{"formula": "ScZr2Zn2", "sg": "P4/mbm", "xc": "r2SCAN meta-GGA", "calculated bandgap energy [eV]": 0.00}
{"formula": "wurtzite AlP", "sg": "P63mc", "xc": "evGW0", "calculated bandgap energy [eV]": 3.14, "measured": "AlP (F-43m): band gap = 2.45 eV (300 K, indirect)"}
{"formula": "La2TaNb3Au4", "sg": "C222", "xc": "BLYP", "calculated bandgap energy [eV]": 0.00}
{"formula": "Mg6GeO8", "sg": "Fm-3m", "case": "-0.8% biaxial strain in the (001) plane", "xc": "mTASK", "calculated bandgap energy [eV]": 7.01}
{"formula": "2H-YCuO2", "sg": "P63/mmc", "xc": "HSE06 hybrid DFT", "calculated bandgap energy [eV]": 3.95, "measured": "YCuO2 (phase not stated): optical gap = 3.5 eV"}
{"formula": "BiFe2F9", "sg": "P321", "xc": "HSE06 hybrid DFT", "remark": "not the ground state", "calculated bandgap energy [eV]": 3.67}
{"formula": "MgFeGe2O6", "sg": "P21/c", "xc": "HSE06 hybrid DFT", "calculated bandgap energy [eV]": 1.90}
{"formula": "ZrHgSe2", "sg": "R-3m", "xc": "AM05", "calculated bandgap energy [eV]": 0.00}
{"formula": "Sc4Ru2CdZn", "sg": "P4/mmm", "xc": "r2SCAN+rVV10", "calculated bandgap energy [eV]": 0.00}
{"formula": "YNi2Ga", "sg": "R-3m", "xc": "DFT (PBEsol)", "calculated bandgap energy [eV]": 0.00}
{"formula": "AlSb2Se", "sg": "P-1", "xc": "HSE12s", "calculated bandgap energy [eV]": 0.00}
{"formula": "wurtzite InP", "sg": "P63mc", "case": "-1.6% biaxial strain in the (10-10) plane", "xc": "RS-DDH", "calculated bandgap energy [eV]": 1.32, "measured": "InP (P63mc): band gap = 1.42 eV (nanostructure, 300 K, photoluminescence)"}